According to PBEsol+DMFT, a sheet of ZrNbSe4 [P2/m] (1 layer) has a coefficient of the T-linear term in the electronic heat capacity of 6.774 mJ/(mol K²).
At the PBEsol+DMFT level, Ru2Ir9Co [P4/mmm] (+0.5% biaxial strain in the (100) plane) shows a coefficient of the T-linear term in the electronic heat capacity of 27.98 mJ/(mol K²).
At the PBEsol+DMFT level, the (100) surface of SrCo2PAs [I4mm] (7.6 Å film) shows a coefficient of the T-linear term in the electronic heat capacity of 13.390 mJ/(mol K²).
At the PBEsol+DMFT level, monoclinic TiGeSi [C2/c, no. 15] shows a coefficient of the T-linear term in the electronic heat capacity of 2.937 mJ/(mol K²).
In the lab, CaVO3 (Pnma) shows a Sommerfeld coefficient of 9.25 mJ/(mol K²) (below 20 K, by heat-pulse calorimetry, on a polycrystal). At the PBEsol+DMFT level, orthorhombic CaVO3 [Pnma] shows a coefficient of the T-linear term in the electronic heat capacity of 9.035 mJ/(mol K²).
According to PBEsol+DMFT, tetragonal Ti3Pd2 (110) [P4/mmm, no. 123] (4.0 Å film) has a coefficient of the T-linear term in the electronic heat capacity of 47.460 mJ/(mol K²).
At the PBEsol+DMFT level, the (110) surface of Ni8Cu [I4/mmm] (10.4 Å film) shows a coefficient of the T-linear term in the electronic heat capacity of 295.92 mJ/(mol K²).
According to PBEsol+DMFT, orthorhombic Ti4Ir2Si3Ge [Amm2, no. 38] has a coefficient of the T-linear term in the electronic heat capacity of 19.31 mJ/(mol K²).